We ran r²SCAN on Zr4AgAuC2 [Amm2] and found that its reflectivity at 450 nm is 42 %, its reflectivity at 550 nm is 47 %, its reflectivity at 633 nm is 51 % and its reflectivity at 650 nm is 51 %.
We ran HSE06+SOC on Sc4Se5S [C2/m] and found that its Seebeck coefficient S of the undoped material in its most conductive direction at 300 K is -320 μV K⁻¹, its Seebeck coefficient S of the undoped material in its most conductive direction at 600 K is -197 μV K⁻¹, its Seebeck coefficient S of the undoped material in its most conductive direction at 900 K is -144 μV K⁻¹, its thermoelectric power of the undoped crystal along its second-best conducting axis at 300 K is -378 μV K⁻¹, its thermoelectric power of the undoped crystal along its second-best conducting axis at 600 K is -241 μV K⁻¹ and its thermoelectric power of the undoped crystal along its second-best conducting axis at 900 K is -204 μV K⁻¹.
Experiment gives ScCuO2 (R-3m) an optical gap of 3.88 eV (3-layer polytype, powder, UV-vis absorption spectra). We ran rev-vdW-DF2 on delafossite ScCuO2 [R-3m] and found that its calculated maximum gap around the Fermi energy is 2.300 eV and its calculated occupied-unoccupied gap is 2.300 eV.
We ran EAM (force field) on Pd2Ag2Al [I4/mmm] (remark: doubtful: it relaxed to a cell whose proportions differ from the given one's by over 8%) and found that its G_Hill is 39.54 GPa, its Hill Young's modulus EH is 107.4 GPa, its c11 is 201.4 GPa, its c12 is 80.35 GPa, its c13 is 106.6 GPa and its c33 is 146.8 GPa.
When PdAu8Zn2 [C2/m] is calculated with r²SCAN, the optical dielectric constant (real part, 633 nm) is -11 and the imaginary part of the relative permittivity at 633 nm is 9.2.
When YNb2Co2 [I4/mmm] is calculated with r²SCAN, the average Bader volume per Y atom is 15.8 Å³, the average Bader volume per Nb atom is 17.1 Å³ and the average Bader volume per Co atom is 19.4 Å³.
When BaAsSe2 [C2] is calculated with r2SCAN+rVV10 and r2SCAN, the Fröhlich polaron constant α of conduction electrons is 1.51, the electron-polaron binding energy Eb is 22 meV, the e⁻ polaron eff. mass is 0.51 m₀, the Fröhlich electron-phonon coupling parameter for holes is 2.12, the Eb (hole polaron) is 32 meV and the hole effective mass including the polaron correction is 1.1 m₀.
We ran r²SCAN on SrMgAsF [P4/nmm] and found that its bulk modulus B is 53 GPa.